At the PET-OMAD-S (machine-learned potential) level, layered LiRhO2 shows a coefficient of linear expansion at 300 K averaged over the three principal axes of 13.91 ppm/°C, an average Grüneisen parameter at 300 K of 1.388, a molar heat capacity at constant pressure and 300 K of 79.12 J/(mol K) and an absolute entropy at 298.15 K of 69.24 J/(mol K).
At the PBEsol level, Ca2Pb in Fm-3m shows a softest optical mode frequency at q = 0 (negative if unstable) of 127.7 cm⁻¹, a coefficient of linear expansion at 300 K averaged over the three principal axes of 15.41 ppm/°C, an average Grüneisen parameter at 300 K of 1.264, a molar heat capacity at constant pressure and 300 K of 73.83 J/(mol K) and an absolute entropy at 298.15 K of 126.21 J/(mol K). Measurements on Ca2Pb (Pnma) find a standard entropy of 105.5 J/(mol K) (298 K).
At the PET-OMAD-S (machine-learned potential) level, rock-salt strontium telluride (SrTe) shows a coefficient of linear expansion at 300 K averaged over the three principal axes of 14.22 ppm/°C, an average Grüneisen parameter at 300 K of 1.248, a molar heat capacity at constant pressure and 300 K of 49.72 J/(mol K) and an absolute entropy at 298.15 K of 92.26 J/(mol K).
At the PBEsol, harmonic, at constant volume level, orthorhombic Cs2Pb2ClF5 in Imm2 shows a harmonic Cv(298 K) from PBEsol of 240 J/(mol K).
According to PBEsol, harmonic, hexagonal ZrAl in P-6m2 has an ω_upper/ω_lower for the first phonon band gap (PBEsol, 1 if none) of 1, a PBEsol zero-point energy of 37.8 meV atom⁻¹ and a vibrational entropy at 298 K (PBEsol) of 56.6 J/(mol K).
According to PET-MAD, by thermodynamic integration, hexagonal ordered Zr0.5Ti0.5Al2 in P63mc has a m.p. (universal ML force field) of 1566 K, a heat of fusion by a universal potential of 70.5 kJ/mol and a ΔV_fus/V from a universal MLIP of 6.1 %.
According to PET-MAD, harmonic (on a structure that the potential relaxed and DFT didn't), orthorhombic Zr2PdN in Cmcm has an upper-to-lower edge frequency ratio of the lowest phonon band gap (machine-learning potential, 1 if no gap) of 1.77, a zero-point energy from a machine-learned potential of 42.7 meV atom⁻¹, a harmonic lattice entropy at 298 K from ML force field phonons of 116.8 J/(mol K) and a harmonic phonon heat capacity at 298 K calculated with a machine-learned potential of 88.0 J/(mol K).
According to PBEsol, harmonic, trigonal MgBe2N2 in P-3m1 has an ω_upper/ω_lower for the first phonon band gap (PBEsol, 1 if none) of 1, a PBEsol zero-point energy of 102.8 meV atom⁻¹, a vibrational entropy at 298 K (PBEsol) of 43.5 J/(mol K) and a harmonic Cv(298 K) from PBEsol of 72.0 J/(mol K).
According to PBEsol, harmonic, cubic CsMgBr3 (cesium magnesium bromide) in Pm-3m has an ω_upper/ω_lower for the first phonon band gap (PBEsol, 1 if none) of 1.09, a PBEsol zero-point energy of 18.6 meV atom⁻¹ and a vibrational entropy at 298 K (PBEsol) of 242.0 J/(mol K).
According to PET-OMAD-S (machine-learned potential), cubic ordered Mg2Si0.25Ge0.75 in Pm-3m has a coefficient of linear expansion at 300 K averaged over the three principal axes of 17.88 ppm/°C, an average Grüneisen parameter at 300 K of 1.509, a molar heat capacity at constant pressure and 300 K of 70.83 J/(mol K) and an absolute entropy at 298.15 K of 88.08 J/(mol K).
At the a learned potential, harmonic, on a structure that the potential relaxed and DFT didn't level, orthorhombic Sr2NdZn5 in Cmcm shows an upper-to-lower edge frequency ratio of the lowest phonon band gap (machine-learning potential, 1 if no gap) of 1, a zero-point energy from a machine-learned potential of 19.2 meV atom⁻¹ and a harmonic lattice entropy at 298 K from ML force field phonons of 356.8 J/(mol K).
At the PBEsol level, pyrite-type FeTe2 in Pa-3 shows a softest optical mode frequency at q = 0 (negative if unstable) of 101.5 cm⁻¹, a coefficient of linear expansion at 300 K averaged over the three principal axes of 9.267 ppm/°C, an average Grüneisen parameter at 300 K of 1.615, a molar heat capacity at constant pressure and 300 K of 71.43 J/(mol K) and an absolute entropy at 298.15 K of 94.20 J/(mol K). As measured, FeTe2 (Pnnm) has a heat capacity of 73.65 J/(mol K) (298.15 K, calorimetry). As measured, FeTe2 (ε, Pnnm) has a standard entropy of 23.94 cal/(mol K) (298 K).
According to PBEsol, trigonal Pb2CdTe3 in P-3m1 has a softest optical mode frequency at q = 0 (negative if unstable) of 50.95 cm⁻¹, a coefficient of linear expansion at 300 K averaged over the three principal axes of 19.54 ppm/°C, an average Grüneisen parameter at 300 K of 2.159, a molar heat capacity at constant pressure and 300 K of 153.60 J/(mol K) and an absolute entropy at 298.15 K of 321.42 J/(mol K).
According to a learned potential, quasi-harmonic to first order, at constant pressure, on a structure that the potential relaxed and DFT didn't, cubic NiCu3P2 in Pn-3m has a MLIP-predicted specific heat at constant pressure at 300 K of 141.6 J/(mol K).
According to PBEsol, harmonic, at constant volume, Heusler YMgZn2 has a harmonic Cv(298 K) from PBEsol of 94.8 J/(mol K).
At the PET-OMAD, harmonic, on a structure that the potential relaxed and DFT didn't level, rhombohedral Ti4SnC3 in R-3m shows an upper-to-lower edge frequency ratio of the lowest phonon band gap (machine-learning potential, 1 if no gap) of 1.27, a zero-point energy from a machine-learned potential of 69.6 meV atom⁻¹ and a harmonic lattice entropy at 298 K from ML force field phonons of 142.4 J/(mol K).